First-principles data

Compound & Space group & Case & Method & Calculated VBM–CBM gap [eV] & expt. \\
\hline
Mg₄SrBaN₄ & P3̄m1 & - & HSE & 1.96 & - \\
ZnTe & P63mc & - & r2SCAN+rVV10 & 1.85 & ZnTe (F-43m): band gap 2.2 eV (approximate) \\
HIrS₂ & Pmn2₁ & - & HSE06+D3(BJ) & 1.78 & - \\
MoSr₃O₆ & C2/m & under 10 GPa & GGA-PBEsol & 2.24 & - \\
CuLuBa₂O₄ & P4/mmm & - & HSE & 3.20 & - \\
Mo₁₀B₄AsP & I422 & ε_[100] = +1%, uniaxial & GGA-PBEsol & 0.00 & - \\
1T-germanium(II) iodide & - & - & r²SCAN & 2.27 & band gap 2.59 eV (optical measurement) \\
LaYO₃ (lanthanum yttriate) & P6/mmm & - & HSE & 3.17 & - \\
Bi₂.₅₇₁Sb₁.₄₂₉GeTe₇ & P3̄m1 & disordered solid solution & HSE & 0.82 & - \\
IrPdBr₆ & C2/m & - & HSE & 0.49 & - \\
GaVO4 & Pnc2 & - & HSE & 3.42 & - \\
La2YCu3O6 & C2/m & - & HSE & 3.86 & - \\